DFT results

r²SCAN gives SrAl4O7 [Pmn21] a static k value of 11.3. r2SCAN+rVV10 predicts that Sr2Au4GeSb3 [P-4m2, tetragonal] has a volume-normalized absorption cross section of a small nanosphere in water (400–700 nm) of 17 μm²/μm³ and a volume-normalized absorption cross section of a small nanosphere in water (700–1350 nm) of 8.0 μm²/μm³. HSE06+D3(BJ) predicts that a free-standing 2D crystal of HfSTe [P3m1, trigonal] (3 layers) has a calculated Eg of 0.37 eV. r²SCAN predicts that NiRhAuSn [F-43m, cubic] has an ε2 at 0.5 eV excluding the intraband (Drude) term of 31, an ε2 at 0.75 eV excluding the intraband (Drude) term of 23, an ε2 at 1 eV excluding the intraband (Drude) term of 23, an ε2 at 1.25 eV excluding the intraband (Drude) term of 19, an ε2 at 1.5 eV excluding the intraband (Drude) term of 14 and an ε2 at 2 eV excluding the intraband (Drude) term of 14. TM gives the (10-10) surface of KRhTe2 [P-3m1] (14.1 Å film) a conduction band minimum below the vacuum level of 3.63 eV. LDA gives BaYMg17 [R3m, rhombohedral] a mean E_vac for a set of vacancies of 0.95 eV. r²SCAN predicts that CaEu2V2O8 [R-3m] has a mean Ca Bader volume of 12.9 Å³, a mean Eu Bader volume of 16.7 Å³, a mean V Bader volume of 7.3 Å³ and a mean O Bader volume of 14.2 Å³. r²SCAN gives Pd3(AsO4)2 [P-1] an elastic stiffness C24 of -8.1 GPa, an elastic stiffness C25 of 15.0 GPa, an elastic stiffness C26 of -64.1 GPa, an elastic stiffness C34 of 21.3 GPa, an elastic stiffness C35 of 24.5 GPa and an elastic stiffness C36 of -9.5 GPa. HSE predicts that Tm2NiAs2 [P63/mmc, hexagonal] has an undoped electrical conductivity over relaxation time at room temperature of 83 ×10¹⁸ per Ω m s, an undoped electrical conductivity over relaxation time at 600 K of 86 ×10¹⁸ per Ω m s and an undoped electrical conductivity over relaxation time at 900 K of 91 ×10¹⁸ per Ω m s. DD-RSH-CAM gives C on N's site in Mg8B5N10I [Imma] (site 16j at 0.14 0.12 0.1) an acceptor ionization energy (0/-1) of 3.11 eV and an Ec − ε(0/-1) of 2.26 eV. r²SCAN predicts that Zn2AlAsO6 [C2/c, monoclinic] has an electron effective mass at 6° from the normal to the ab plane of 0.34 m₀ and a conduction-band effective mass normal to that direction of 0.32 m₀. r²SCAN gives Hf3Pd3Sb4 [I-43d, cubic] an abs(CQ) for Sb of 162 MHz and a highest zero-field quadrupole resonance frequency of the Sb nuclei of 48.5 MHz. r²SCAN gives Sc2ZrNiCu2Ga3 [Amm2, orthorhombic] a resistivity × MFP, worst axis of 57.6 ×10⁻¹⁶ Ω m². r2SCAN with HSE06 band edges predicts that a Te-on-Sb substitution in schafarzikite-type MgSb2O4 has an ε(+1/0) − Ev of 2.54 eV, a donor ionization energy (+1/0) of 0.89 eV, an acceptor ionization energy (0/-1) of 2.73 eV, an Ec − ε(0/-1) of 0.69 eV and an ε(-1/-3) − Ev of 3.28 eV. r2SCAN+rVV10 predicts that Cs2Hg3Sn2S8 [P-1] has a ΔE_hull of 0.0 meV per atom, a cohesive energy (E_coh) of 3.02 eV per atom, a density ρ of 5.19 g/cc and a ΔEf with SOC of -0.670 eV per atom. As measured, Cs2Hg3Sn2S8 (P-1) has a density of 5.207 g/cm³ (triclinic, from X-ray cell). r²SCAN gives Ti2TaRu [P4/mmm, tetragonal] a Ti 3d electron count per atom (filled states) of 2.8, a normalized first moment of the occupied Ti 3d projected density of states about EF of -1.91 eV, a Ta 5d electron count per atom (filled states) of 4.1, a normalized first moment of the occupied Ta 5d projected density of states about EF of -1.74 eV, a Ru 4d electron count per atom (filled states) of 7.4 and a normalized first moment of the occupied Ru 4d projected density of states about EF of -2.79 eV. r2SCAN+U predicts that CoCm2(SO4)2(TeO3)2 [P-1, triclinic] has a M_tot of 3 μB per formula unit and a μ0M of 0.12 T. HSE predicts that HfSe2 [R-3m, rhombohedral] has a calculated Eg of 1.03 eV. As measured, HfSe2 (P-3m1) has a band gap of 1.24 eV (300 K, transmittance and thermoreflectance). G0W0 with spin-orbit coupling gives ZrSnO4 [P2/c, monoclinic] a calculated Eg of 5.77 eV. r2SCAN+U predicts that K2NpO2Br4 [C2/m, monoclinic] has an O 2p electron count per atom (filled states) of 4.3, a barycentre of the filled part of the O 2p band referenced to the valence band edge Ev of -3.03 eV, a Br 4p electron count per atom (filled states) of 5.5 and a barycentre of the filled part of the Br 4p band referenced to the valence band edge Ev of -0.92 eV. r²SCAN predicts that Y3Cu4Al2 [C2/m, monoclinic] has a ΔHf of -0.37 eV per atom. r2SCAN + SOC predicts that Li4CoCrO6 [C2] has a magnetic anisotropy energy density of 0.12 MJ/m³, a MAE of 0.037 meV per magnetic atom and a spin contribution to the magnetization of 0.36 T. r²SCAN predicts that ScMnC [C2/m, monoclinic] has a maximum integrated spin magnetization within an atomic sphere of 2.17 μB. LAK predicts that LaSb2O4Cl [P4/mmm, tetragonal] has an atomic volume of 17.3 Å³ per atom.